DFT results

- Hf4VIr3 in I4/mmm: r²SCAN worst-axis resistivity scaling figure of merit ρ0 × λ 27.3 ×10⁻¹⁶ Ω m², spin polarization of the current 35 %
- NiSi2P3 in Cc: AM05 ΔEf -0.26 eV atom⁻¹
- Cu2WTe4 in P-42m, calculated at 300 K: r²SCAN+rVV10 phonon frequency at 50% of cumulative κ_lat (grain size 100 nm) 37 1/cm, phonon frequency at 90% of cumulative κ_lat (grain size 100 nm) 90 1/cm
- Ba3SrO4 in Cmmm, electrons in the conduction band: r²SCAN + spin-orbit coupling Seebeck coefficient α for a doping density of 1e+18/cm³ at 900 K -655 μV K⁻¹, Seebeck coefficient α for a doping density of 1e+19/cm³ at 900 K -457 μV K⁻¹, Seebeck coefficient α for a doping density of 1e+20/cm³ at 900 K -265 μV K⁻¹, Seebeck coefficient α for a doping density of 1e+21/cm³ at 900 K -103 μV K⁻¹
- C3H3IO2 in Cmce: r²SCAN+rVV10 mean atomic volume 13.1 Å³/atom; vs expt.: volume 13.97 Å³/atom (213 K, diffraction)
- γ-MnP4, Mn vacancy, 4a site, fractional coordinates 0.22, 0.23, 0.22, growth limit where the defect forms most readily: r²SCAN with HSE06 band edges (remark: further charges may be stable) energy of formation for net charge -1 with the electron chemical potential at the VBM 2.55 eV, energy of formation for net charge -2 with the electron chemical potential at the VBM 3.70 eV
- Li2ZnGe in F-43m: revPBE lattice constant a 6.236 Å; vs expt.: a = 6.114 Å (cubic, single crystal, 173 K, single-crystal X-ray diffraction)
- Hf0.59Al0.29Zr0.12O1.855 glass: r²SCAN+rVV10 (remark: a learned potential made the glass) mean Born charge of Al 3.00 e, mean Born charge of Hf 4.90 e, mean Born charge of O -2.35 e, mean Born charge of Zr 4.91 e
- Al5PtPd2 in I4/mmm: PET-OMat-S (machine-learned potential) c44 45.06 GPa, Poisson's ratio (Hill) 0.339, polycrystalline longitudinal sound velocity 5.042 km s⁻¹, polycrystalline transverse sound velocity 2.491 km s⁻¹, Debye temperature derived from elastic moduli 338.4 K
- Ta2Co3Ge in P63/mmc: r²SCAN elastic constant C11 395 GPa, elastic constant C12 134 GPa, elastic constant C13 134 GPa, elastic constant C33 389 GPa, elastic constant C44 83.1 GPa
- (010)-oriented C22H24CuN4O4 surface in P-1, outermost layer H (out of C2H), subsurface CH2, 2 C (out of C2H) and H: r²SCAN+rVV10 atom-projected moment m of the Cu atoms closest to the surface 0.65 Bohr magnetons
- CaAu3Zn2 in Cmcm: r²SCAN C_abs/V of a small sphere in water (400–700 nm) 22 μm²/μm³, C_abs/V of a small sphere in water (700–1350 nm) 4.1 μm²/μm³
- RbTl(SeH)2 in I4/m: r²SCAN+rVV10 occupation n_4p per Rb atom 6.0, occupied Rb 4p band center relative to the valence band maximum -10.52 eV, occupation n_6s per Tl atom 1.9, occupied Tl 6s band center relative to the valence band maximum -4.41 eV, occupation n_6p per Tl atom 1.0, occupation n_1s per H atom 0.6
- TaNbMoMn in F-43m, (110) surface, 8.8 Å film: GGA-PBEsol average DOS within approximately ±0.2 eV of the Fermi level 0.988 states/eV per atom
- YHfSn in P4/nmm: r²SCAN intensity reflection coefficient at 450 nm 48 %, intensity reflection coefficient at 550 nm 48 %, intensity reflection coefficient at 633 nm 50 %, intensity reflection coefficient at 650 nm 49 %
- AgHg2GaS4 in I-42m: r²SCAN+rVV10 mean atomic volume 23.4 Å³/atom
- Ba2MgGa4Ge3 in P-4m2: r²SCAN free-carrier plasma energy without interband screening 4.14 eV, minimum Drude plasma frequency over polarization directions 1.39 eV, energy of the lowest-lying plasmon 12.19 eV, plasmonic FOM (−Re ε/Im ε) at 633 nm 0.02, solar absorptivity of the opaque material 40 %, daylight transmission at 10 nm thickness 20 %
- fcc Ir in Fm-3m: PBEsol+SOC mean atomic volume 14.1 Å³/atom; vs expt.: volume 14.15 Å³/atom (diffraction)
- baddeleyite (ZrO2), O self-interstitial: HSE metastable transition level ε(−/2−) measured from the VBM 2.03 eV, metastable transition level ε(−/2−) measured down from the CBM 3.17 eV
- Ba4FeZnN2 in P4/mmm: r²SCAN mean atomic volume 27.6 Å³/atom
- V2MoIr9 in P4/mmm: SevenNet-0 (machine-learned potential) K0 307 GPa
- NaTlPuBr6 in P-31c: r²SCAN+U avg. Bader vol. (Na) 9.8 Å^3, avg. Bader vol. (Tl) 34.3 Å^3, avg. Bader vol. (Pu) 19.3 Å^3, avg. Bader vol. (Br) 43.2 Å^3
- Ge17Se19Te64 glass: r²SCAN+rVV10 (remark: a learned potential made the glass) density 5.23 g/cm^3
- Sr2CaPt7Al2 in R-3m: r²SCAN avg. Bader charge (Sr) 1.38 e, avg. Bader charge (Ca) 1.45 e, avg. Bader charge (Pt) -1.20 e, avg. Bader charge (Al) 2.10 e